α-B by r²SCAN → E_f 0.00 eV atom⁻¹ [expt.: B (amorphous): formation enthalpy = 3.77 kJ/mol (298 K)]
Zn₃GeP₂S₂ (Pmc2₁) by a calculation of effective masses (r2SCAN on HSE06's structure, without spin-orbit coupling) → effective hole mass mh* along the direction of smallest mass 0.22 mₑ, hole effective mass in the heaviest direction 12.72 mₑ, splitting between the top two valence bands at the VBM 0.32 eV, minimum interband spacing to the next-higher band over near-edge electron states 0.07 eV, minimum energy spacing between the highest and second-highest valence bands near the band edge 0.25 eV, r2SCAN mean effective mass m* of the heavier carrier type 0.53 mₑ
Pt₂SnBi₃ (Pm) by r2SCAN+rVV10 → mass per unit volume 12.32 g cm⁻³, energy relative to the most stable decomposition products 21 meV per atom, atomisation energy per atom 4.21 eV atom⁻¹, total DOS at the Fermi energy 0.28 per eV per atom
BiSb5Te9 (Cm), sheet, 1 layer by PBE+D3(BJ) → cleaving energy 0.46 J/m2
B₃As₂Sb (P3m1), neutral As monovacancy (VAs) (site 1 of 2), periodic cell with 24 atoms by GGA-PBEsol → mean radial shift ⟨Δr⟩ of the defect's first neighbours (negative if inward) 0.725 Å, maximum host-atom displacement Δr_max 0.917 Å
ScSbSe2Te, sheet, two layers, parallel, Te over Se by PBE+D3(BJ) → interlayer binding energy Eb of the two sheets 0.267 J/m2
cubic CsSnBr3 (Pm-3m) by r2SCAN+rVV10 → compression modulus 24 GPa
NaSnAs (P6₃mc) by HSE → computed minimum vertical gap between the valence and conduction bands 1.00 eV [expt.: smallest direct gap = 0.76 eV (powder, diffuse reflectance)]
WMoGe₂Si₂ (P4mm) by r²SCAN → lowest optical-branch frequency at the BZ center (negative for an imaginary mode) 138.8 cm^-1
SrCdSbH (P4/nmm) by r²SCAN → computed VBM–CBM gap 0.77 eV
Pd₃InH (Pm-3m) by r²SCAN → mass per unit volume 10.85 g cm⁻³, energy relative to the most stable decomposition products -28 meV per atom, total DOS at the Fermi energy 0.09 per eV per atom
W2TaC3 (P-6m2) by r²SCAN → bulk resistivity at room temperature 27.9 μΩ-cm
Li2PbO3 (C2/c) by r²SCAN → DOS effective mass of electrons mde 0.37 mₑ, smallest principal value of the conduction-band effective mass tensor 0.33 mₑ, electron effective mass in the heaviest direction 0.43 mₑ, splitting between the lowest and next conduction bands at the conduction band minimum 3.75 eV, density of states effective mass of holes mdh 3.84 mₑ, effective hole mass mh* along the direction of smallest mass 1.05 mₑ
LiRuO3 (R3c), double counting: following, kelvin: 600 by PBEsol+DMFT at 600 K → minimum of the magnetic-ion character at the VBM and at the CBM (DMFT, 0 if gapless or if the gap is set by a wide band) 0.0 %
WV2 (Fd-3m) by GGA-PBE → lowest optical-branch frequency at the BZ center (negative for an imaginary mode) 143.9 cm^-1
Cs₃ScBr₆ (R-3) by HSE → computed VBM–CBM gap 4.83 eV
Ba₂Nb₃O₉ (P4/mmm) by r²SCAN → mass per unit volume 5.86 g cm⁻³, energy relative to the most stable decomposition products 28 meV per atom, atomisation energy per atom 6.59 eV atom⁻¹, total DOS at the Fermi energy 0.25 per eV per atom
L11 PtCu (R-3m), +2% biaxial strain in the (0001) plane by GGA-PBEsol → out-of-plane (c-axis) ρλ product 17.52 10⁻¹⁶ Ω m², mean biaxial stress (tension positive) 7.437 GPa
1T-ZrS₂ by r2SCAN+rVV10 → mass per unit volume 3.76 g cm⁻³, energy relative to the most stable decomposition products -55 meV per atom, atomisation energy per atom 5.84 eV atom⁻¹ [expt.: density = 3.81 g/cm³, cohesive energy = 5.98 eV per atom (heats of formation)]
Sc₂BiAlO₆ (P-6m2), at 16 GPa by SevenNet-l3i5 (machine-learned potential) → average volume per atom 12.0 Å³ per atom
BaY₂MgO₅ (Immm) by evGW0 from r2SCAN → Eg^dir (evGW₀) 5.34 eV
RbK₂ScF₆ (P2₁/c) by HSE → computed VBM–CBM gap 8.71 eV
Ag (Im-3m) by EAM (force field) → ΔE vs. FCC 36.81 meV per atom
MgZn₂P₂ (P-3m1) by r²SCAN → E_f -0.49 eV atom⁻¹